Computed values

r²SCAN gives Sr2PdGaN [P21/m] an elastic tensor component C44 of 19.7 GPa, an elastic tensor component C55 of 26.0 GPa, an elastic tensor component C66 of 15.6 GPa, an elastic tensor component C15 of -5.9 GPa, an elastic tensor component C25 of 0.0 GPa and an elastic tensor component C35 of 11.1 GPa. HSE gives Pa₂LiKSe₅ [I4/mcm, tetragonal] a calculated band gap of 0.75 eV. r²SCAN gives L12 Pd₃V a G-modulus of 78.1 GPa, a modulus of elasticity of 205 GPa, a Poisson coefficient of 0.31, a calculated density of 10.5 g/cc, a bulk modulus of 179 GPa and a universal anisotropy of 1.0. Experimentally, Pd3V (I4/mmm) has a shear modulus of 75.5 GPa (ultrasonic sound velocities at 10 MHz) and a bulk modulus of 180.3 GPa (ultrasonic sound velocities at 10 MHz). r²SCAN predicts that Al₃NiIr₂Ti₃ [P6̄2m, hexagonal] (biaxially strained by +4.5% in the (0001) plane) has a frequency of the lowest Γ-point optical mode (negative values denote imaginary frequencies) of 83.86 1/cm.